First-principles data

Y7Te [Cmcm]
functional: r2SCAN
total spin magnetic moment with spin-orbit coupling: 0.45 μB per formula unit

Ni2NbAl [Fm-3m]
functional: LDA
unit-cell edge length a: 5.874 angstrom
observed: a = 5.976 Å (experimental value quoted from da Rocha et al.)

H2CoO2, nanosheet, ferromagnetic alignment
functional: PBEsol
density of states within about 0.4 eV of the Fermi energy: 0.584 states/eV per atom
electron spin polarization in an energy window around EF: -91.86 %
largest atomic spin magnetic moment: 2.603 μ_B

Pt3S5O [R3]
functional: LDA
remark: doubtful: it includes the strain energy of another functional's geometry
ΔHf: -0.54 eV per atom

CaNiSnO(PO4)2 [Pnma]
functional: r2SCAN+U
Pugh ratio (K/G): 1.85
longitudinal wave speed cL: 5.79 km/s
transverse acoustic velocity: 3.24 km/s
average speed of sound: 3.61 km/s
ΘD: 462 K
κL,min: 1.3 W/m-K

Ti2Au [I4/mmm], neutral Ti vacancy, 27-atom cell
functional: r2SCAN
density of states within about 0.4 eV of the Fermi energy: 0.790 states/eV per atom

Sc4SiGe3O14 [R-3m]
functional: HSE06
remark: doubtful: it includes the strain energy of another functional's geometry
formation energy referenced to the Fd-3m phases of Sc2Si2O7 and Sc2Ge2O7: 1.456 meV atom⁻¹

BaMg2SeS2 [Immm], [001] axis strained uniaxially by -1.5%
functional: PET-OMat-S+D3(BJ) (machine-learned potential)
E(ε) − E(0): 1.486 meV atom⁻¹
axial stress under uniaxial loading (tensile positive): -1.358 GPa

GePb3C3Sn [Pmm2]
functional: HSE06
density of states within about 0.2 eV of the Fermi energy: 0.124 states/eV per atom

ZnGa3Sb4 [I-42m]
functional: r2SCAN+rVV10
unscreened Drude plasma energy: 3.72 eV
lowest bulk plasmon energy: 14.25 eV
opaque-surface solar absorptance α_sol: 63 %
daylight transmittance of a 10 nm film: 43 %
width of the energy range where the principal components of Re ε differ in sign: 0.00 eV
average interband ε₂ between 800 and 2500 nm: 5.2

Na6OSe2 [P-3m1]
functional: r2SCAN
CBM effective mass: 0.26 m_0

GaN, cadmium replacing gallium paired with carbon replacing nitrogen (CdGa–CN)
functional: r2SCAN
remark: C_N–Cd_Ga(+4) may not be converged
metastable ε(4+/3+) − Ev: 0.71 eV

ErRu2P2 [I4/mmm], 99Ru Mössbauer spectrum
functional: r2SCAN
Ru isomer shift δ (vs. Ru metal): -0.43 mm/s
signed quadrupole coupling constant (QCC) of Ru: 0.01 mm/s
main component Vzz of the EFG tensor at Ru: 0.09 ×10²¹ V/m²
(Vxx − Vyy)/Vzz at the Ru site: 0.00

Mg5ZnO6 [P-4m2], at 6 GPa
functional: rigid-ion Morse (force field)
V/N: 14.1 Å^3/atom

C12H24Br2CaN6O7 [C2]
functional: r2SCAN+rVV10
shortest H–Br distance: 2.24 angstrom
shortest Ca–O distance: 2.32 angstrom

RbCoPu2S4 [Cmcm]
functional: r2SCAN
shortest Co–S distance: 2.32 angstrom
shortest Pu–S distance: 2.77 angstrom
shortest Rb–S distance: 3.30 angstrom

RaPb2(CO3)2F2 [R-3m]
functional: r2SCAN+rVV10
main component Vzz of the EFG tensor at Ra: -13.9 ×10²¹ V/m²
(Vxx − Vyy)/Vzz at the Ra site: 0.00
main component Vzz of the EFG tensor at Pb: -16.4 ×10²¹ V/m²
(Vxx − Vyy)/Vzz at the Pb site: 0.00
main component Vzz of the EFG tensor at C: 3.02 ×10²¹ V/m²
(Vxx − Vyy)/Vzz at the C site: 0.00

Y2Ag2Te3Se [Cm], T/K = 300
functional: r2SCAN+rVV10
third- to second-order force ratio F3/F2 in percent at classical thermal displacements: 23
4ph percentage of the scattering rate of heat-carrying modes: 17
off-diagonal contribution to lattice thermal conductivity in percent: 25

Nb5WMn4 [P4/mmm], (110) slab, 8.7 Å slab
functional: r2SCAN
average nearest-neighbour interatomic distance: 2.645 angstrom
slab thickness between the outermost nuclei: 6.949 angstrom
shortest nearest-neighbor distance: 2.596 angstrom

Sr2CoN2 [I4/mmm]
functional: r2SCAN shifted to the HSE06 gap
static index of refraction (electronic only): 2.39
ε∞: 5.72
optical constant n at 589 nm: 2.61
zero-frequency electronic birefringence Δn(0): 0.286
birefringence value (Δn) at λ = 589 nm: 0.311
optical absorption edge at 1 μm⁻¹ (direct transitions only): 2.66 eV

Ca3Al2Hf2SiO12 [I41/acd], site: Ca2
functional: r2SCAN+U, at the ground state's structure
Ce(III) 5d level depth below EC (est.): 0.98 eV

LaY7O12 [I212121]
functional: r2SCAN
remark: signs depend on the cell's orientation
linear electro-optic coefficient r52: -0.31 pm/V
linear electro-optic coefficient r63: -0.23 pm/V
linear electro-optic coefficient r41: -0.17 pm/V

CsRbPuO3 [C2/c]
functional: HSE06
calculated minimum direct energy gap: 2.95 eV

La3Mn2Sb3O14 [R-3m], (11-20) slab, terminated by a half-occupied layer of La2Sb2, with 2 O beneath
functional: r2SCAN+U
E_CBM − ESS (lowest unoccupied surface state): 0.38 eV
scalar surface stress ½ Tr f (positive if tensile): 0.5 N/m